DFT results

crystal; space group; system; theory; result; lab value
tetragonal Cd₃ZnSe₄; I4̄2m, No. 121; temperature: 300; HSE06; HSE06 lattice thermal conductivity κ_lat in the c direction at 300 K from the phonon Boltzmann equation 6.27 W/(m K); -
1T-tin diselenide; P3̄m1, No. 164; temperature: 300; HSE06+D3; HSE06 lattice thermal conductivity κ_lat in the c direction at 300 K from the phonon Boltzmann equation 2.11 W/(m K); thermal conductivity = 0.9 W/(m K) (single crystal, along c, 300 K, laser flash)
tetragonal ZnBeTe₂; P4̄m2, No. 115; temperature: 300; HSE06; "HSE06 lattice thermal conductivity κ_lat in the c direction at 300 K from the phonon Boltzmann equation 8.13 W/(m K); κL enhancement of the isotopically pure crystal over natural abundance at 300 K in HSE06 12.4 %"; -